Calculated properties

monoclinic TaIn2RbBr8 (#10) | r2SCAN | r²SCAN bandgap excluding SOC 0.58 eV
B-ditantalum pentoxide (#15) | r2SCAN | Pugh's ductility index (B/G) 1.79 | P-wave velocity VP 5.26 km/s | transverse speed of sound 2.98 km/s | mean sound velocity vm 3.31 km/s | Debye temperature (ΘD) 431 K | κL,min 1.2 W/mK; vs experimental value: Ta2O5 (phase not stated): longitudinal speed of sound 4.8 km/s (textured polycrystalline sputtered film), transverse speed of sound 2.6 km/s (textured polycrystalline sputtered film)
orthorhombic VBa2Se3F2 (#62) | r2SCAN | energy above the convex hull 0.0 meV atom⁻¹ | E_coh 4.76 eV per atom | volumetric mass density 5.02 g/cm^3
Cd2Hg2Se3S (Pm), on the lattice of Mg2Hg2Se3S | HSE06 | calculated lowest direct bandgap 0.857 eV | median optical transition energy 5.595 eV
triclinic C15H9Br3N2O4S (#2) | r²SCAN+rVV10 | average volume per atom 11.8 Å^3/atom
BaCaMgSbP (Cmc21) | r²SCAN with spin–orbit coupling (remark: The undoped crystal's own electrons and holes change the coefficient by 10 μV/K or more up to 10¹⁸ per cm³ at 900 K, and the second set's often at heavier doping and lower temperature too. Those values hang on the gap, and on giving electrons and holes the same relaxation time. r2SCAN usually makes a gap too narrow. HSE06 gives these bands a gap of 1.19 eV) | undoped a-axis Seebeck coefficient at 600 K -341 μV K⁻¹ | undoped a-axis Seebeck coefficient at 900 K -247 μV K⁻¹ | b-axis Seebeck coefficient αb (undoped, T = 600 K) -364 μV K⁻¹ | b-axis Seebeck coefficient αb (undoped, T = 900 K) -220 μV K⁻¹ | intrinsic c-axis thermopower at 600 K 100 μV K⁻¹ | intrinsic c-axis thermopower at 900 K 55 μV K⁻¹
AgNi2VSe4 (P-42m) | HSE06 | calculated band gap 1.20 eV
tetragonal AlCr2 (101) (#139), top layer Cr, then Al | r2SCAN | mean of the two principal surface stresses (tension positive) 1.2 N/m
hexagonal NiNbSi (#189) | HSE12s+SOC | electronic DOS in a window of about ±0.2 eV centered on the Fermi energy 0.470 states/eV per atom
tetragonal PbZrO3 (lead(II) zirconate) (#129) | HSE06 | average volume per atom 15.1 Å^3/atom; vs experimental value: PbZrO3 (Pbam): volume 14.27 Å³/atom (100 K, diffraction)
rhombohedral GaCdSbS (01-18) (#160), top layer GaSb, then CdS, from the bulk band edges | r²SCAN+rVV10 | surface ionisation energy 4.83 eV
monoclinic In2BaO4 (#11) | SevenNet-0 (machine-learned potential) | wavenumber of the lowest-lying optical phonon at the Brillouin zone centre (negative if imaginary) 53.20 cm^-1
Pt6Cu5Sn (Cmmm) | r2SCAN | lightness (L*) 79 | CIE 1976 a* coordinate 3 | color parameter b* 1 | C* (CIELAB color) 3
monoclinic UPa2Cs2Se6 (#12) | r²SCAN+rVV10 | closest Pa–Se contact distance 2.90 Å | closest U–Se contact distance 2.95 Å | closest Cs–Se contact distance 3.59 Å
La2Ni4GeP3 (P4mm) | r2SCAN | calculated band gap 0.00 eV
monoclinic VZnO3F (#11), electrons | r²SCAN with spin–orbit coupling (remark: The electrons are so heavy that they may hop rather than move in bands, which the calculation assumes) | thermopower at 900 K for a doping level of 1e+18 cm⁻³ -863 μV K⁻¹ | thermopower at 900 K for a doping level of 1e+19 cm⁻³ -665 μV K⁻¹ | thermopower at 900 K for a doping level of 1e+20 cm⁻³ -467 μV K⁻¹ | thermopower at 900 K for a doping level of 1e+21 cm⁻³ -271 μV K⁻¹